Simulation summary

Compound, Space group, System, lab value, Functional, Remark, Result
Zn5Pd6Hf (0 1 0) surface, No. 65, 12.0-Å-thick slab, -, r²SCAN+SOC, doubtful, density of electronic states g(E) within roughly 0.2 eV on either side of the Fermi level 0.530 states/eV per atom
YTiSb, I4/mmm, 121Sb Mössbauer spectrum, -, r2SCAN, -, antimony isomer shift referenced to InSb 2.14 mm/s; Mössbauer quadrupole coupling of antimony -1.19 mm/s; electric field gradient Vzz at Sb 2.71 ×10²¹ V/m²; electric field gradient asymmetry η at the antimony nucleus 0.42
Ba3V2O8, R-3m, Mo on V's site, -, r²SCAN with HSE06 band edges, -, "0–0 transition energy for hole capture starting from charge state 0 4.44 eV; lattice reorganization energy λ (h⁺ capture, initial q = 0) 1.33 eV; average phonon energy for hole capture in charge state 0 75 meV; lower bound on the electron–phonon coupling strength (Huang–Rhys S) for hole capture at defect charge 0 17.7; crossing-point barrier for nonradiative multiphonon hole capture by the center in charge state 0 1.82 eV; photoluminescence peak energy for radiative recombination of a valence-band hole with the defect in charge state 0 3.11 eV"
Sn4ZnAu3Ca2, No. 115, -, -, r2SCAN, -, (ρλ)_max (worst transport axis) 38.9 ×10⁻¹⁶ Ω m²
D0a Cu3Ti, -, uniaxial strain ε = -3% along [010], -, PET-OMAD-S (machine-learned potential), without LO-TO splitting, highest Γ-point phonon frequency 267 cm⁻¹
NbW3, Immm, -, -, r2SCAN, -, rigidity modulus 128 GPa; E-modulus 332 GPa
InPd2Pr2, No. 127, -, -, r2SCAN, -, rigidity modulus 29.6 GPa; E-modulus 79.1 GPa; Poisson's ratio ν 0.34; mass density 8.36 g/cm3; bulk modulus 81.0 GPa; elastic anisotropy index Aᵁ 0.56
chalcopyrite AlAgSe2, -, uniaxial strain ε = +1% along [001], unstrained AlAgSe2 (I-42d): volume = 23.83 Å³/atom (diffraction), HSE06, -, mean atomic volume 24.8 A^3/atom
AuLa3O4, No. 123, -, -, HSE06, -, theoretical bandgap energy 1.56 eV
AgCs3Si4, No. 59, -, -, r2SCAN, -, nearest-neighbour Si–Si distance 2.39 Å; nearest-neighbour Ag–Si distance 2.58 Å; nearest-neighbour Cs–Ag distance 3.61 Å
NH4GaF4, No. 140, holes in the valence band, -, HSE06 + SOC, -, (S²σ/τ)_max at T = 600 K 21 ×10¹⁰ W/(m K² s); (S²σ/τ)_max at T = 900 K 23 ×10¹⁰ W/(m K² s)
InNi4BaO7, No. 216, moments at tetrahedral angles, -, PBEsol, doubtful, relative energy E_rel (ferromagnetic start = 0) 54.91 meV per Ni atom